r2SCAN gives Y2Ru3Pt (R-3m) an orbital-resolved DOS at EF for Y 4d (eV⁻¹ per Y atom) of 0.19, an orbital-resolved DOS at EF for Ru 4d (eV⁻¹ per Ru atom) of 0.79 and an orbital-resolved DOS at EF for Pt 5d (eV⁻¹ per Pt atom) of 0.11.

r2SCAN gives the (010) Ti3GeC surface (Cmcm) (a half-occupied layer of Ge termination above 2 Ti) a Ge surface-atom displacement along the outward normal, referenced to the slab center of -0.18 Å.

HSE06 gives LiMgPtSb (F-43m) (remark: doubtful: it includes the strain energy of another functional's geometry) an E_form of -0.7 eV atom⁻¹.

HSE06 predicts that C12H24Ba2Cl2N4NiO18 (P-1) has a maximum absolute site-projected moment within Ni spheres of 1.71 μ_B.

r²SCAN with HSE06 band edges predicts that Si on As's site in AgAsTeO6 (P-31c) (remark: further charges may be stable) has a (0/-) acceptor level above the valence band of 0.65 eV and a (0/-) acceptor level below the conduction band of 1.46 eV.

HSE06 predicts that calcium zinc oxysulfide (CaZnOS) (Pca2_1) has a calculated lowest direct bandgap of 3.69 eV and a calculated E_gap with SO coupling of 3.68 eV. As measured, CaZnOS (P63mc) has a band gap of 3.7 eV (experimental value quoted from Sambrook et al. 2007). As measured, CaZnOS (hexagonal, P63mc) has a band gap of 3.7 eV.

r²SCAN+rVV10 gives HfVTe4 (P2/m) an orbital-resolved DOS at EF for Hf 5d (eV⁻¹ per Hf atom) of 0.13, an orbital-resolved DOS at EF for V 3d (eV⁻¹ per V atom) of 0.77, an orbital-resolved DOS at EF for Te 5s (eV⁻¹ per Te atom) of 0.004 and an orbital-resolved DOS at EF for Te 5p (eV⁻¹ per Te atom) of 0.28.

r2SCAN gives the (10-10) Zr2BS MAX phase surface a WF of 3.8 eV.

revTPSS predicts that In3Al2GaSb6 (P31m) (+1.5% biaxial strain in the (0001) plane) has a calculated Eg (direct) of 0.196 eV.

r2SCAN gives Ta on Sn's site next to a vacancy of Sn in rutile SnO2 (P42/mnm) (remark: the host may rearrange around Ta_Sn–v_Sn(0); Ta_Sn–v_Sn can rearrange into a lower defect) a metastable (0/-) acceptor level above the valence band of 0.99 eV.

r²SCAN+rVV10 with HSE06 band edges predicts that N on O's site in C2H5NaO6P2Zn (P21/c) (site 4e at 0.38 0.54 0.08) has a no. of unpaired e⁻ (charge +1) of 0.00, a no. of unpaired e⁻ (charge 0) of 1 and a no. of unpaired e⁻ (charge -1) of 0.00.

r²SCAN+rVV10 predicts that LiPaAt6 (C2) has an E_form of -0.9 eV atom⁻¹.

r2SCAN predicts that LaY4P5 (Immm) has an elastic constant C11 of 161 GPa, an elastic constant C12 of 31.0 GPa, an elastic constant C13 of 66.0 GPa, an elastic constant C22 of 195 GPa, an elastic constant C23 of 31.8 GPa and an elastic constant C33 of 162 GPa.

HSE06 predicts that the (110) surface of PtGe2 (Pnnm) (16.9 Å film) has a WF of 4.4 eV.

the study of a defect in HSE06 (with r²SCAN+rVV10's lattice and size correction) predicts that a hydrogen interstitial defect in Se48S7 (C2) has an EC − ED (HSE06) of 1.26 eV, an acceptor transition level of the defect above the valence band maximum (HSE06) of 0.98 eV, a HSE06 depth of the defect's deepest level from the nearer band edge of 0.75 eV and a formation energy of interstitial H⁺ at the valence band maximum (HSE06, relative to H2 gas) of 0.90 eV.

r2SCAN gives Cr2TiO4 (I4_1/amd) an average spin moment ms per Cr site including the moments it induces of 3.87 μ_B.